Calculated properties

We ran r²SCAN on Ru4Hf3Y (space group R-3m) and found that its calculated band gap with spin-orbit coupling is 0.00 eV.
We ran HSE06 on a random solid solution of SrSi0.25Ge0.75O3 (space group C2/c) and found that its calculated band gap with spin-orbit coupling is 5.40 eV, its calculated least direct gap is 5.54 eV and its calculated gap bowing is 0.93 eV.
We ran r²SCANh on Sn8AgCs7I8O48 (space group P3) and found that its calculated band gap with spin-orbit coupling is 3.46 eV, its density is 4.78 g/cm³ and its energy above competing phases is 58 meV/atom.
When Sr6IrIn2 (space group P21/c) is calculated with r²SCAN, the calculated band gap with spin-orbit coupling is 0.00 eV.
We ran r²SCAN on SnPd2Se3 (space group P-3m1) and found that its calculated band gap with spin-orbit coupling is 0.00 eV.
When PtRhSr6Ba2 (space group Fm-3m) is calculated with r²SCAN, the calculated band gap with spin-orbit coupling is 0.00 eV.
We ran r²SCAN on InAuZr4N2 (space group P-6m2) and found that its calculated band gap with spin-orbit coupling is 0.00 eV.
When a random solid solution of Lu0.5Bi0.5VO4 (space group I41/amd) is calculated with HSE06, the calculated band gap with spin-orbit coupling is 4.05 eV.
When Sc6P3TeS2 (space group C2/m) is calculated with r²SCAN, the calculated band gap with spin-orbit coupling is 0.00 eV.
We ran r²SCAN+rVV10 on Bi2SnGa2 (space group P4/mbm) and found that its calculated band gap with spin-orbit coupling is 0.00 eV.
When Pt6FeTi (space group P4/mmm) is calculated with r²SCAN, the calculated band gap with spin-orbit coupling is 0.00 eV.
We ran r²SCAN+rVV10 on Ba6Bi2P (space group P21/c) and found that its calculated band gap with spin-orbit coupling is 0.00 eV.
We ran r²SCAN on Bi2Pd3Se2 (space group I213) and found that its calculated band gap with spin-orbit coupling is 0.00 eV. When Bi2Pd3Se2 (C2/m) is measured, the band gap is 0 eV (a metal, no gap).
When V6W5Mn (space group Immm) is calculated with r²SCAN, the calculated band gap with spin-orbit coupling is 0.00 eV.
When PtPdTi2 (space group P4/mmm) is calculated with r²SCAN, the calculated band gap with spin-orbit coupling is 0.00 eV.
When SnCo6Zr12 (space group Im-3) is calculated with r²SCAN, the calculated band gap with spin-orbit coupling is 0.00 eV.
When YRhAgAu (space group Pmmm) is calculated with r²SCAN, the calculated band gap with spin-orbit coupling is 0.00 eV.
When Ru3WSc2 (space group P-3m1) is calculated with r²SCAN, the calculated band gap with spin-orbit coupling is 0.00 eV.
When Sn2AlV12Sb (space group Pmmm) is calculated with r²SCAN, the calculated band gap with spin-orbit coupling is 0.00 eV.
When AlBa2SbAs (space group P21/m) is calculated with HSE06, the calculated band gap with spin-orbit coupling is 0.00 eV.
When Hf2Co6B (space group P4/mmm) is calculated with r²SCAN, the calculated band gap with spin-orbit coupling is 0.00 eV.
When IrAg2O5 (space group C2/c) is calculated with HSE06, the calculated band gap with spin-orbit coupling is 0.00 eV.
When IrMg3La3 (space group Fd-3m) is calculated with r²SCAN, the calculated band gap with spin-orbit coupling is 0.00 eV.
We ran r²SCAN on Li5Sc4TiIr4InSn5 (space group I-4) and found that its calculated band gap with spin-orbit coupling is 0.91 eV.
We ran r²SCAN+rVV10 on Pa2CCl2 (space group R-3m) and found that its calculated band gap with spin-orbit coupling is 0.00 eV.
We ran r²SCAN+rVV10 on Pt3Fr5N3 (space group P-62m) and found that its calculated band gap with spin-orbit coupling is 0.00 eV.
When Mg15AlTe8Se8 (space group Cm) is calculated with HSEsol, the calculated band gap with spin-orbit coupling is 1.38 eV, the density is 3.63 g/cm³ and the energy above competing phases is 68 meV/atom.
We ran r²SCAN on kappa-CoW4Hf9 and found that its calculated band gap with spin-orbit coupling is 0.00 eV.
We ran r²SCAN on In2Cu2PtPdTi2 (space group P-4m2) and found that its calculated band gap with spin-orbit coupling is 0.00 eV.
We ran r²SCAN on Ga2V3TaC2 (space group P3m1) and found that its calculated band gap with spin-orbit coupling is 0.00 eV.
When a random alloy of AgGa0.9In0.1O2 (space group R-3m) is calculated with HSE06, the calculated band gap with spin-orbit coupling is 1.95 eV and the calculated gap bowing is 0.25 eV.
When In5La4S13 (space group Pbam) is calculated with HSE06, the calculated band gap with spin-orbit coupling is 0.00 eV.